DFT results

BePRb (space group Pnma)
functional: r2SCAN+rVV10
bulk over shear modulus: 1.80
longitudinal sound speed: 4.32 km/s
transverse sound speed: 2.44 km/s
mean sound speed: 2.72 km/s
Debye temperature: 280 K
minimum lattice thermal conductivity: 0.61 W/(m K)

F6Li2Ti (space group P-31m)
functional: PET-MAD-S 1.6+D3(BJ) (machine-learned potential)
volume: 9.9 Å³ per atom
experiment: F6Li2Ti (P42/mnm): volume = 10.64 Å³/atom (diffraction)

Sr(AsF6)F (space group P-1), (010) surface, ending in F over F, from the bulk band edges
functional: HSE06 hybrid DFT
surface ionization energy: 10.66 eV

Sc2Pd3Sn2 (space group R3m), (11-20) surface, 11.3 Å film
functional: HISS
density of states within about 0.2 eV of the Fermi level: 0.483 states/eV per atom

Rh5Sr8 (space group Pm-3m), (100) surface plane, terminated by half a plane of Rh over 4 Sr
functional: r2SCAN meta-GGA
work function: 3.19 eV

PaSe4Tl4 (space group C2/m)
functional: r2SCAN+rVV10
mean electron effective mass: 1.10 electron masses

Br2INa (space group P6_3/mmc)
functional: GGA-PBEsol
lowest optical phonon at the zone centre (negative if imaginary): 11.91 cm⁻¹

norsethite BaC2MgO6 (space group R-3m), n-type carriers
functional: HSE06 + SOC
Seebeck coefficient at 900 K (doping 1e+18 per cm³): -670 μV/K
Seebeck coefficient at 900 K (doping 1e+19 per cm³): -472 μV/K
Seebeck coefficient at 900 K (doping 1e+20 per cm³): -280 μV/K
Seebeck coefficient at 900 K (doping 1e+21 per cm³): -116 μV/K

SrPd3AgIn (space group P-6m2)
functional: r2SCAN meta-GGA
mean Bader basin volume (Sr): 19.6 Å³
mean Bader basin volume (Pd): 21.7 Å³
mean Bader basin volume (Ag): 19.1 Å³
mean Bader basin volume (In): 18.8 Å³

AgAuO4Sr2 (space group C2/m)
functional: r2SCAN meta-GGA
hole mass (harmonic mean over directions): 0.820 m_e
shear modulus (Hill average): 33.58 GPa
Young's modulus (Hill average): 89.90 GPa
Poisson's ratio (Hill average): 0.338
longitudinal speed of sound in a polycrystal: 4.361 km/s

amorphous ZrO2-TiO2 (molar ratio 66:34)
functional: r2SCAN+rVV10
remark: a learned potential made the glass
Cahill-Pohl minimum thermal conductivity at 300 K: 1.1 W/(m K)
Cahill-Pohl minimum thermal conductivity at high temperature: 1.3 W/(m K)
longitudinal speed of sound: 6.15 km/s
transverse speed of sound: 3.20 km/s

Bi2ZnO4 (space group C2/m)
functional: r2SCAN meta-GGA
elastic constant (C46): -2.5 GPa

FeSi-type AlPd, neutral V_Pd, Pd-rich
functional: r2SCAN meta-GGA
unrelaxed formation energy: 2.53 eV
change of net moment: 0.0 μB

FIO2 (space group P2_12_12_1), at 300 kelvin
functional: r2SCAN+rVV10
lattice thermal conductivity (a): 1.5 W/(m K)
lattice thermal conductivity (b): 2.3 W/(m K)
lattice thermal conductivity (c): 2.1 W/(m K)

BaS3Sn (space group Pnma)
functional: HSE06 hybrid DFT
theoretical least direct gap: 1.93 eV
theoretical band gap with spin-orbit coupling: 1.68 eV

Y2ScAu3 (space group P4/mmm)
functional: r2SCAN meta-GGA
resistivity times mean free path along worst axis: 17.4 ×10⁻¹⁶ Ω m²